| Formula | Space group | Method | Result | lab value |
|---|---|---|---|---|
| BaTeCl6 | C2/m, no. 12 | r2SCAN+rVV10 | hole mass along an axis tilted 11° from [101] 0.37 m_e; b-axis hole effective mass 0.57 m_e; hole mass along an axis tilted 4° from [10−1] 0.75 m_e | - |
| Ag3Y2CsS5 | Cmcm, no. 63 | r2SCAN | effective mass of holes in the a direction 0.39 m_e; hole effective mass along c 1.4 m_e; b-axis hole effective mass 2.1 m_e | - |
| Rb3At2Br | Immm, no. 71 | r2SCAN+rVV10 | effective mass of holes in the a direction 0.83 m_e; b-axis hole effective mass 3.4 m_e; hole effective mass along c 3.9 m_e | - |
| GaPO4 | P21 | r2SCAN | b-axis hole effective mass 2.2 m_e | - |
| GaScMgS4 | Imma, no. 74 | r2SCAN | effective mass of holes in the a direction 0.75 m_e; hole effective mass along c 0.95 m_e; b-axis hole effective mass 1.2 m_e | - |
| HfNiCsS3 | P-1, no. 2 | r2SCAN | hole mass along an axis tilted 7° from [11−1] 0.97 m_e; m* of holes at 13° from the normal to (100) 2.6 m_e | - |
| Ga2NaKI4 | P2/m, no. 10 | r2SCAN+rVV10 | m* of holes at 9° from the normal to (100) 1.1 m_e; b-axis hole effective mass 2.9 m_e; mh* (9° from c) 3.2 m_e | - |
| Rb2XeF8 | Imm2 | r2SCAN | effective mass of holes in the a direction 3.6 m_e; hole effective mass along c 32 m_e; b-axis hole effective mass 38 m_e | - |
| TlFrF2 | C2/m, no. 12 | r2SCAN | b-axis hole effective mass 0.99 m_e; hole mass along an axis tilted 8° from [10−1] 2.6 m_e; mh* (27° from c*) 9.0 m_e | - |
| bismuth copper oxyselenide | P4/nmm, no. 129 | r2SCAN | mh (∥ ab) 0.74 m_e; hole effective mass along c 1.9 m_e | hole mass = 0.6 m_e (powder), hole mass = 0.8 m_e (polycrystal, 298 K, density-of-states, undoped, single parabolic band analysis with acoustic phonon scattering, Seebeck and carrier concentration) |
| ZrTi2Pd4Sb4 | I-42m | r2SCAN | mh (∥ ab) 0.95 m_e; hole effective mass along c 1.1 m_e | - |
| PtAgCs2O4 | Amm2, no. 38 | r2SCAN | effective mass of holes in the a direction 8.8 m_e; b-axis hole effective mass 16 m_e; hole effective mass along c 18 m_e | - |
| NpKCl6 | P-31c, no. 163 | r2SCAN+rVV10 | mh (∥ ab) 23 m_e | - |
| lutetium molybdate | C2/c, no. 15 | r2SCAN | mh* (8° from c) 3.3 m_e; b-axis hole effective mass 6.2 m_e; m* of holes at 8° from the normal to (100) 9.4 m_e | - |
| HfRb2Br4F2 | C2/m, no. 12 | r2SCAN+rVV10 | hole mass along an axis tilted 19° from [101] 0.92 m_e; hole mass along an axis tilted 19° from [10−1] 2.8 m_e; b-axis hole effective mass 3.2 m_e | - |
| AcPm2Rb3Se6 | C2/m, no. 12 | r2SCAN+rVV10 | effective mass of holes in the a direction 0.69 m_e; b-axis hole effective mass 0.71 m_e; out-of-plane hole effective mass (⊥ ab) 3.2 m_e | - |
| VAg3Se4 | Pmn21, no. 31 | r2SCAN+rVV10 | effective mass of holes in the a direction 0.51 m_e; b-axis hole effective mass 0.51 m_e; hole effective mass along c 1.2 m_e | - |
| La3CmO4Cl4 | Pmm2 | r2SCAN | effective mass of holes in the a direction 8.0 m_e | - |
| ordered Hf0.5Zr0.5Se2 | C2/m, no. 12 | r2SCAN+rVV10 | b-axis hole effective mass 0.26 m_e; hole effective mass along c 0.26 m_e; mh* normal to the bc plane 1.8 m_e | - |
| C14H12BClN2O2 | C2/m, no. 12 | r2SCAN+rVV10 | mh* (2° from c) 10 m_e | - |
| AsP3 | Cm, no. 8 | r2SCAN+rVV10 | mh* normal to the bc plane 0.19 m_e; hole effective mass along c 2.8 m_e; b-axis hole effective mass 2.9 m_e | - |
| VGa2ZnO6 | C2/c, no. 15 | r2SCAN+U | hole effective mass along c 2.1 m_e; b-axis hole effective mass 38 m_e | - |
| CuLi4I5 | R3m, no. 160 | r2SCAN+rVV10 | mh (∥ ab) 0.83 m_e | - |
| Zn2DyGdAs2O2 | P4mm, no. 99 | r2SCAN | mh (∥ ab) 0.29 m_e; hole effective mass along c 1.9 m_e | - |